Computed values

Crystal & Symmetry & System & experiment & Functional & Remark & Result \\
\hline
HfZrCAs & P3m1 & - & - & PBE & - & volume per atom 16 Å³/atom \\
Mo3Nb2 & R-3m, #166 & - & - & PBEsol & - & unit-cell parameter a 4.496 Å; c lattice constant 13.81 Å; crystal density 9.758 g/cm^3; mean nearest-neighbour distance 2.728 Å \\
MoNbZr2Cl2 & P4mm, #99 & - & - & rev-vdW-DF2 & - & crystal density 6.22 g/cm^3; decomposition energy (negative if stable) 232 meV/atom; density of states at the Fermi level 0.90 per eV per atom \\
LiAlSiO4 & I212121 & - & - & r2SCAN & - & self-trapping energy E_ST of a hole 0.79 eV; energy of the self-trapped hole level above the valence band maximum 2.20 eV \\
SrAs2O6 & P-31m, #162 & - & - & HSE06 & - & theoretical minimum direct band gap 5.95 eV \\
NdAuSn & F-43m & - & - & PBE & - & crystal density 9.34 g/cm^3; decomposition energy (negative if stable) -106 meV/atom \\
BaNa4Te2 & Pm, #6 & - & - & r²SCAN+rVV10 & - & heat of formation -1.0 eV per atom \\
P4O7S & P1, #1 & - & - & r²SCAN+rVV10 & - & heat of formation -1.7 eV per atom \\
FeLiAs & P4/nmm, #129 & - & volume 14.94 Å³/atom (100 K, diffraction) & PBE & - & volume per atom 15 Å³/atom \\
C3N4 & I-42m, #121 & - & - & PBE & - & volume per atom 6 Å³/atom \\
Nb2VCN2 & I4/mmm, #139 & - & - & WC & - & density of states N(E) averaged over approximately E_F ± 0.2 eV 0.536 states/eV per atom \\
MoTi4SiSb2(321) slab & I4/mcm, #140 & - & - & r2SCAN & - & electron work function 4.1 eV \\
SnCuSc & P63mc, #186 & - & - & r²SCAN+rVV10 & - & crystal density 6.68 g/cm^3; decomposition energy (negative if stable) 12 meV/atom; cohesive energy E_c 4.55 eV per atom; density of states at the Fermi level 0.15 per eV per atom \\
PtRb2H6 & Fm-3m, #225 & - & - & r2SCAN & - & heat of formation -0.5 eV per atom \\
ordered Mg0.25Hg0.75Se & I-42m, #121 & - & - & r²SCAN+rVV10 & - & heat of formation -0.5 eV per atom \\
SnTlS & P-3m1, #164 & - & - & r²SCAN+rVV10 & - & crystal density 5.88 g/cm^3; decomposition energy (negative if stable) 114 meV/atom; cohesive energy E_c 3.24 eV per atom \\
Cu2Ni(010) slab & Immm, #71 & 7.0-Å-thick slab & - & vdW-DF-cx & doubtful: it includes the strain energy of another functional's geometry & specific surface energy 2.5 J/m^2 \\
NaCaPdH6 & F-43m & - & - & r²SCAN with the coupling to phonons & - & linear specific heat coefficient at the r2SCAN level 4.78 mJ/(mol K²) \\
K3SbS4 & I-43m, #217 & - & - & r2SCAN & - & heat of formation -1.1 eV per atom \\
TiSi2O6 & P43212, #96 & - & - & r²SCAN+rVV10 & - & crystal density 2.43 g/cm^3; decomposition energy (negative if stable) 99 meV/atom; cohesive energy E_c 6.58 eV per atom \\
Rh3NaB2 & P6/mmm, #191 & - & - & r2SCAN & - & logarithmic moment ω_log of the Eliashberg spectral function at the r2SCAN level 19.8 meV; r2SCAN-calculated λ × mean-squared phonon energy 356 meV²; thermodynamic critical field H_c at 0 K 0 mT \\
AlLi3F6 & R3, #146 & - & AlLi3F6 (B): formation enthalpy -808.7 kcal/mol, or -3.507 eV/atom (298 K) & PBEsol & - & heat of formation -3.2 eV per atom \\
Sn3HfS3Se5 & Pm, #6 & -1.5% (001) biaxial strain & - & SevenNet-0+D3(BJ) (machine-learned potential) & - & E(ε) − E(0) 3.727 meV/atom; mean in-plane normal stress in the tension-positive convention -1.686 GPa \\
rutile RuO2 & - & - & - & PBE & - & density of states N(E) averaged over approximately E_F ± 0.2 eV 0.595 states/eV per atom \\